* Sc2RuPt (P4/mmm): DFT (r2SCAN) ħω_p (intraband, unscreened) 4.76 eV, minimum unscreened plasma energy over polarizations 4.15 eV, lowest plasmon excitation energy 11.93 eV, localised surface plasmon Q factor (−ε_1/ε_2) for 633 nm light 0.32, solar absorptivity of the opaque material 41 %, visible transmittance T_vis at a film thickness of 10 nm 37 %
* Sr3Ag2Fe2O5S2 (I4/mmm): DFT (r2SCAN) S quadrupolar coupling magnitude 11.3 MHz, highest S NQR frequency 5.66 MHz
* MnFe2I8 (C2/m): r2SCAN+U+rVV10 magnetic moment 0.00 Bohr magnetons per atom
* SrIrPdGe2 (P4/nmm): DFT (r2SCAN) average Bader charge of Sr 1.41 e, average Bader charge of Ir -1.19 e, average Bader charge of Pd -0.57 e, average Bader charge of Ge 0.17 e
* FeRh2 (P-3m1): DFT (r2SCAN) mean atoms-in-molecules (AIM) basin volume for Fe 10.6 Å³, mean atoms-in-molecules (AIM) basin volume for Rh 14.9 Å³
* Hf2SSeTe2 (P3m1): optB88-vdW lowest optical phonon frequency at Γ (imaginary shown as negative) 34.10 cm^-1
* Ba2CuGeSi2 (Fmmm), neutral missing germanium atom, 24-atom simulation cell: DFT (r2SCAN) DOS near E_F (about ±0.4 eV) 0.382 states/eV per atom
* CsRb2AlBi2 (Ibam): r2SCAN+rVV10 electric field gradient (EFG) V_zz at cesium nuclei -14.7 ×10²¹ V/m², electric field gradient asymmetry η at the cesium nucleus 0.07, Cs quadrupolar coupling magnitude 1.22 MHz, highest Cs NQR frequency 0.262 MHz, electric field gradient (EFG) V_zz at rubidium nuclei -5.37 ×10²¹ V/m², electric field gradient asymmetry η at the rubidium nucleus 0.60
* orthorhombic ZnSiN2(010)/cubic Sc4C3(100) interface: r2SCAN+rVV10 work of separation per unit area 2.60 J/m², shortest interatomic distance across the interface 1.85 Å, interface dipole barrier 1.13 eV
* MgCl2 (I-42d): N12 (remark: doubtful: it relaxed to a cell whose proportions differ from the given one's by over 8%) average volume per atom 36.8 Å³ per atom; vs observed: MgCl2 (P-3m1): volume = 22.68 Å³/atom (diffraction)
* theta-CuAl2: revPBE elastic stiffness coefficient c33 168 GPa, elastic stiffness coefficient c44 25.4 GPa, elastic stiffness coefficient c66 40.0 GPa
* BaPt2Sb2 (I4/mmm): DFT (r2SCAN) DOS near E_F (about ±0.2 eV) 0.425 states/eV per atom
* HfCu4Zn8 (I4/mmm): DFT (r2SCAN) interband ε_2 at 0.5 eV 170, interband ε_2 at 0.75 eV 76, interband ε_2 at 1 eV 41, interband ε_2 at 1.25 eV 33, interband ε_2 at 1.5 eV 25, interband ε_2 at 2 eV 14
* ordered CaIn0.75Ga0.25 (P4/mmm): DFT (r2SCAN) width of the photon-energy range with hyperbolic dispersion 0.00 eV, mean interband ε″ (800–2500 nm) 14
* orthorhombic HoCoO3: BLYP E_f -2.42 eV/atom
* Mg7Ga4 (P-6m2): DFT (r2SCAN) interband ε_2 at 3 eV 14, interband ε_2 at 5 eV 2.1